Formula, Space group, measured, Method, Result
CaFe2O4-type SrY2O4, -, "linear thermal expansion coefficient 10.7 10⁻⁶/K (CaFe2O4 type, orthorhombic, ceramic, 300 to 1773 K, differential dilatometer)", r2SCAN, "orientation-averaged linear expansion coefficient α(300 K) 10.3 ×10⁻⁶ K⁻¹; mean CLTE, 300 K to 1000 K 11.4 ×10⁻⁶ K⁻¹; direction-averaged linear thermal expansivity at 300 K from a full quasi-harmonic calculation 10.8 ×10⁻⁶ K⁻¹; Grüneisen parameter γ at 300 K 1.52; (∂P/∂T)_V at 300 K 3.6 MPa/K; zero-point lattice expansion ΔV/V 0.65 % of volume"
orthorhombic YF3, "Pnma, #62", "volume 11.96 Å³/atom (diffraction), density 5 g/cm³ (orthorhombic)", r2SCAN, orientation-averaged linear expansion coefficient α(300 K) 14.8 ×10⁻⁶ K⁻¹; Grüneisen parameter γ at 300 K 1.61; (∂P/∂T)_V at 300 K 4.7 MPa/K; zero-point lattice expansion ΔV/V 0.90 % of volume; volume V at T = 300 K 12.17 Å3/atom; density ρ at T = 300 K 4.98 g/cm^3